{"formula": "Na₃ScIn₂S₆", "sg": "C2/m", "xc": "LDA", "remark": "doubtful", "electron band mass [m_e]": 0.56}
{"formula": "InSnSeCl", "sg": "Cmcm", "xc": "vdW-DF3-opt2", "volume per atom [A^3/atom]": 27.9}
{"formula": "C15b Laves phase CaMgNi₄", "xc": "PBEsol", "mass density [g/cm³]": 6.03, "total density of states (TDOS) at EF [per eV per atom]": 1.31}
{"formula": "Hg2AuTe2F", "sg": "P-1", "xc": "r2SCAN+D4", "enthalpy of formation [eV per atom]": -0.54}
{"formula": "AlB2-type LuB2", "sg": "P6/mmm", "xc": "PET-MAD-S 1.6 (machine-learned potential)", "lowest optical phonon frequency at Γ (imaginary shown as negative) [cm^-1]": 335.0}
{"formula": "LaLuSb₂", "sg": "R3̄m", "case": "(101̄4)-oriented surface", "xc": "r2SCAN+rVV10", "work function φ [eV]": 4.02}
{"formula": "Al₃N₂P", "sg": "P3m1", "xc": "PET-OMAD-S (machine-learned potential)", "lowest optical phonon frequency at Γ (imaginary shown as negative) [cm^-1]": 137.3}
{"formula": "RbNa₂Au₃P₂", "sg": "R3̄m", "xc": "r2SCAN+rVV10", "lowest optical phonon frequency ω_opt(Γ) [cm^-1]": 27, "highest zone-centre vibrational frequency including the LO shift [cm^-1]": 357}
{"formula": "Mg9Bi8", "sg": "R-3m", "xc": "r2SCAN+rVV10", "magnetic moment per atom [μB/atom]": 0.00}
{"formula": "Co₂Mn₃F₁₀", "sg": "C2/m", "case": "transition: Curie", "xc": "PBE force theorem", "Curie–Weiss temperature from the magnetic force theorem [K]": -276}
{"formula": "CaGa₂N₂", "sg": "R3̄m", "case": "temperature: 300, carriers: holes, doping: 18", "xc": "r2SCAN", "AMSET hole mobility along the second-best axis at 300 K [cm²/Vs]": 69, "fraction of hole scattering due to polar phonons in the pure crystal at 300 K [%]": 93, "AMSET mobility at 300 K for a hole concentration of 10¹⁸ cm⁻³ [cm²/Vs]": 193, "hole conductivity σp from AMSET (10¹⁸ holes/cm³, 300 K) [S/cm]": 31, "maximum p-type thermoelectric figure of merit at 300 K (assumed κL)": 0.29, "deformation potential constant for holes [eV]": 3.4}
{"formula": "Li₂CaBeN₂", "sg": "Pnnm", "xc": "r2SCAN", "mass density [g/cm³]": 2.24, "cohesion energy [eV per atom]": 3.96}
{"formula": "MoAg", "sg": "Pmma", "xc": "PET-OMAD-S (machine-learned potential)", "lowest optical phonon frequency at Γ (imaginary shown as negative) [cm^-1]": -57.12}
{"formula": "LiZnSb", "sg": "F-43m", "xc": "HSE06, of the electrons alone, at long wavelengths", "birefringence": 0.000, "refractive index": 3.430}
{"formula": "vacancy-ordered double perovskite Cs2TeCl6", "sg": "Fm-3m", "xc": "PBEsol", "νH": 0.264, "vL (polycrystal) [km s⁻¹]": 2.336, "transverse wave speed cT in a polycrystalline solid [km s⁻¹]": 1.324, "elastic Debye temperature θD [K]": 138.7}
{"formula": "rhombohedral Sb", "sg": "R-3m", "case": "-1% biaxial strain in the (0001) plane", "xc": "PET-OMAD-S (machine-learned potential)", "elastic strain energy [meV per atom]": 1.657, "mean in-plane stress (negative in compression) [GPa]": -0.876}
{"formula": "zircon-type LuPO₄", "case": "under an applied pressure of 6 GPa", "xc": "PBEsol", "modulus of rigidity (Hill average) [GPa]": 75.54, "VRH Young's modulus [GPa]": 200.0, "elastic stiffness coefficient c11 [GPa]": 357.3, "elastic stiffness coefficient c12 [GPa]": 50.12, "elastic stiffness coefficient c13 [GPa]": 123.6, "experiment": "LuPO4 (I41/amd) at ambient pressure: shear modulus = 73.3 GPa (Hill average of elastic constants measured by Brillouin scattering), Young's modulus = 192.1 GPa (Hill average of elastic constants measured by Brillouin scattering), C11 = 320 GPa (Brillouin scattering), C12 = 36 GPa (Brillouin scattering), C13 = 115 GPa (Brillouin scattering)"}
{"formula": "Mo₃B₄", "sg": "Immm", "xc": "r2SCAN", "magnetic moment per atom [μB/atom]": 0.00}
{"formula": "CrFeAs₂", "sg": "P2₁/m", "xc": "r2SCAN", "magnetic moment per atom [μB/atom]": 0.00}
{"formula": "Rb₂MnCl₅", "sg": "P4/mmm", "xc": "r2SCAN+U", "magnetic moment per atom [μB/atom]": 0.00}
{"formula": "GaTeI₇", "sg": "Cm", "xc": "r2SCAN+D4", "magnetic moment per atom [μB/atom]": 0.00}
{"formula": "CsPbClF₂", "sg": "P4mm", "xc": "PBEsol, harmonic", "minimum PBEsol ω_opt at Γ (< 0 if imaginary) [cm^-1]": 60, "PBEsol wavenumber of the highest mode at q = 0 with no LO-TO correction [cm^-1]": 149, "lowest cell-doubling zone-boundary phonon frequency from PBEsol (imaginary frequencies given as negative) [cm^-1]": 14, "most negative imaginary-mode wavenumber calculated with the PBEsol functional (0 if none) [cm^-1]": 0, "highest phonon frequency calculated with PBEsol [cm^-1]": 377, "PBEsol mean phonon frequency ⟨ω⟩ [cm^-1]": 117}
{"formula": "Y7Sc3Ge6", "sg": "P-62m", "xc": "PBE", "enthalpy of formation [eV per atom]": -0.80}
{"formula": "LiYSi", "sg": "P-62m", "case": "(21-31) surface", "xc": "r2SCAN+rVV10", "surface energy per unit area [J/m²]": 1.44}